- ZnBeB₂O₅ (P2₁/c, no. 14): r2SCAN, from the elastic constants polycrystalline longitudinal sound velocity 7.04 km s⁻¹, v_t (polycrystal) 4.18 km s⁻¹, elastic Debye temperature 638 K
- Zr₂TlN MAX phase: DFT (r2SCAN) magnetization M 0.00 μB per atom
- zinc-blende BP, at 4 GPa: DFT (LDA) volume 11.0 Å^3/atom [experiment: BP (F-43m) at ambient pressure: volume = 11.77 Å³/atom (diffraction)]
- YB₃C₃ (Pm-3n, no. 223): DFT-PBE E_form -0.06 eV per atom
- VAlN₂ (P-4m2, no. 115): MACE-MPA-0 (machine-learned potential) bulk elastic modulus 155 GPa
- Mn₅O₈ (R-3m, no. 166): r2SCAN+U net magnetization 1.59 T, FM stabilisation energy against the most favourable competing order 3 meV per magnetic atom
- WP₂ (C2/m, no. 12): DFT-PBEsol λ × mean-squared phonon energy 292 meV², ω_log 24.3 meV
- LuAl(BO₃)₂ (R-3, no. 148): DFT-PBE D_calc 5.44 g/cc, E_compound − E_competing phases 9 meV per atom, atomization energy per atom 6.76 eV per atom